When Ca2Pb (Pnma) is calculated with r²SCAN, the K0 is 31 GPa. We ran r²SCAN on CaRu2Zn3 (P6/mmm) and found that its K0 is 120 GPa. We ran r2SCAN+rVV10 on spinel cadmium aluminum selenide and found that its K0 is 74 GPa. Experiment gives CdAl2Se4 (I-4) a bulk modulus of 52.1 GPa (at room temperature, by high-pressure x-ray diffraction). We ran r²SCAN on MoNiAs2 (P6_3/mmc) and found that its K0 is 169 GPa. When ZrPt2 (Immm) is calculated with HSE, the K0 is 198 GPa. We ran r2SCAN+U on MgV3O7 (Pnma) and found that its K0 is 80 GPa. When aluminium antimonide (AlSb) (F-43m) is calculated with revPBE+D3, the K0 is 57 GPa. Experimentally, it has a bulk modulus of 59.2 GPa (298 K, adiabatic). When C10H10O2 (P-1) is calculated with r2SCAN+rVV10, the K0 is 16 GPa.